Formula  Space group  experiment  Theory  Remark  Result
MnGe<sub>3</sub>O<sub>8</sub>  Cmmm  -  HSE06  -  calculated least direct gap 3.33 eV; calculated band gap with spin-orbit coupling 3.16 eV; density 6.00 g/cm³; energy above competing phases 2 meV/atom
wurtzite magnesium telluride  P6<sub>3</sub>mc  band gap 3.49 eV (β, wurtzite, direct)  HSE06  -  calculated least direct gap 3.38 eV; calculated band gap with spin-orbit coupling 3.09 eV; calculated least direct gap with spin-orbit coupling 3.09 eV
Ba<sub>3</sub>NiGe<sub>2</sub>O<sub>8</sub>  P-3m1  -  HSE06  -  calculated least direct gap 5.21 eV
KTl<sub>2</sub>InBr<sub>6</sub>  R-3  -  HSE06  -  calculated least direct gap 3.85 eV; calculated band gap with spin-orbit coupling 3.66 eV; calculated least direct gap with spin-orbit coupling 3.81 eV
Ge3Si2O(PO4)6  P-31c  -  r²SCAN  -  calculated least direct gap 5.36 eV
Ba(BrO<sub>3</sub>)<sub>2</sub>·H<sub>2</sub>O  C2/c  -  HSE06  -  calculated least direct gap 6.10 eV; calculated band gap with spin-orbit coupling 6.01 eV
Tl<sub>2</sub>GeS<sub>3</sub>  C2/m  Tl2GeS3 (P-1): band gap 2.3 eV  r2SCAN+rVV10  -  calculated least direct gap 1.18 eV; calculated band gap with spin-orbit coupling 0.78 eV
Li<sub>2</sub>VPN<sub>4</sub>  I-4  -  HSE06  -  calculated least direct gap 3.24 eV; calculated band gap with spin-orbit coupling 2.94 eV
RbLi2AsS4  I-42m  -  HSE06  -  calculated least direct gap 3.04 eV; calculated band gap with spin-orbit coupling 3.02 eV
Li<sub>2</sub>CeUF<sub>8</sub>  I-4  -  HSE06  -  calculated least direct gap 2.64 eV
K<sub>4</sub>BaI<sub>6</sub>  R-3c  -  HSE06  -  calculated least direct gap 4.66 eV; calculated band gap with spin-orbit coupling 4.42 eV
Mo2O2(PO4)(P2O7)  C2/c  -  r2SCAN+U  -  calculated least direct gap 0.17 eV
KNH2  P21/m  -  GW (G₀W₀@r2SCAN)  -  calculated least direct gap 5.13 eV; quasiparticle weight at valence top 0.78; quasiparticle weight at conduction bottom 0.85
K<sub>5</sub>Pb<sub>2</sub>F<sub>13</sub>  C2/m  -  r²SCAN  -  calculated least direct gap 3.54 eV; calculated band gap with spin-orbit coupling 3.55 eV
C<sub>10</sub>H<sub>10</sub>MnN<sub>8</sub>O<sub>6</sub>  P-1  -  HSE06  -  calculated least direct gap 4.35 eV
Cs<sub>2</sub>Ag<sub>2</sub>PaTe<sub>4</sub>  C2/m  -  HSE06  -  calculated least direct gap 1.34 eV
Si3C2S2  P-4m2  -  HSE06  -  calculated least direct gap 1.69 eV
CeTeO<sub>5</sub>  C2/c  -  r²SCAN  -  calculated least direct gap 1.62 eV; calculated band gap with spin-orbit coupling 1.51 eV
C<sub>10</sub>H<sub>6</sub>Br<sub>6</sub>HgN<sub>2</sub>  C2/m  -  HSE06  -  calculated least direct gap 3.57 eV; calculated band gap with spin-orbit coupling 3.54 eV; calculated least direct gap with spin-orbit coupling 3.54 eV
wurtsalt ZnZrN<sub>2</sub>  P3m1  -  HSE06  -  calculated least direct gap 3.94 eV; calculated band gap with spin-orbit coupling 3.20 eV
Pr<sub>2</sub>NiZrO<sub>6</sub>  P2<sub>1</sub>/c  -  HSE06  4f levels left out  calculated least direct gap 5.23 eV
Ca<sub>3</sub>C<sub>3</sub>Te  P-6m2  -  HSE06  -  calculated least direct gap 2.18 eV; calculated band gap with spin-orbit coupling 1.22 eV; calculated least direct gap with spin-orbit coupling 1.97 eV
GaAlSb<sub>2</sub>  I-42d  -  HSE06  -  calculated least direct gap 1.57 eV; calculated band gap with spin-orbit coupling 1.19 eV; calculated least direct gap with spin-orbit coupling 1.35 eV
Rb<sub>3</sub>Cd<sub>2</sub>PdF<sub>9</sub>  P-3m1  -  r²SCAN  -  calculated least direct gap 2.05 eV
cubic zirconia  Fm-3m  ZrO2 (monoclinic, P21/c): smallest direct gap 5.3 eV (electron energy loss spectroscopy)  HSEsol  -  calculated least direct gap 5.41 eV
Cs<sub>4</sub>HTeCl  I4mm  -  HSE06  -  calculated least direct gap 2.75 eV; calculated band gap with spin-orbit coupling 2.52 eV; calculated least direct gap with spin-orbit coupling 2.52 eV
AgRhSe<sub>2</sub>  R-3m  -  HSE06  -  calculated least direct gap 1.69 eV; calculated band gap with spin-orbit coupling 0.78 eV
Li<sub>5</sub>Ga<sub>4</sub>Al<sub>11</sub>O<sub>10</sub>N<sub>10</sub>  Pmc2<sub>1</sub>  -  HSE06  -  calculated least direct gap 3.95 eV; calculated band gap with spin-orbit coupling 3.95 eV; density 3.62 g/cm³; energy above competing phases 21 meV/atom
Rb<sub>2</sub>KHgF<sub>6</sub>  P-1  -  HSE06  -  calculated least direct gap 1.68 eV; calculated band gap with spin-orbit coupling 1.65 eV
SrZnSbI  P-3m1  -  HSE06  -  calculated least direct gap 0.55 eV
Na<sub>2</sub>MgNiF<sub>6</sub>  P2<sub>1</sub>/c  -  HSE06  -  calculated least direct gap 6.60 eV
C20H16Cl2N4O8Pt  P-1  -  r2SCAN+rVV10  -  calculated least direct gap 2.79 eV; calculated band gap with spin-orbit coupling 2.56 eV